rock-salt BaO (Fm-3m); vdW-DF-cx; cell volume per atom: 20.8 Å³/atom
La5Zn (C2/m); r2SCAN meta-GGA; cell volume per atom: 34.4 Å³/atom
C54-titanium disilicide; DFT (PBEsol); cell volume per atom: 13.8 Å³/atom [expt.: volume 14.14 Å³/atom (diffraction)]
Ga$_{2}$AlAsSb$_{2}$ (Imm2); HSE06 hybrid DFT; cell volume per atom: 26.9 Å³/atom
NbAu$_{2}$ (I4/mmm); PET-OMAD-S (machine-learned potential); cell volume per atom: 17.0 Å³/atom [expt.: NbAu2 (P6/mmm): volume 16.89 Å³/atom (diffraction)]
Ta$_{3}$ZrN$_{4}$ (P$\bar{6}$m2); PET-MAD-S 1.6 (machine-learned potential); cell volume per atom: 11.1 Å³/atom
CuRb<sub>4</sub>KO<sub>2</sub>Se (P4/mmm, #123); MACE-MPA-0 (machine-learned potential); cell volume per atom: 31.2 Å³/atom
BaAl$_{2}$B$_{2}$O$_{7}$ (R32); r2SCAN meta-GGA; cell volume per atom: 14.9 Å³/atom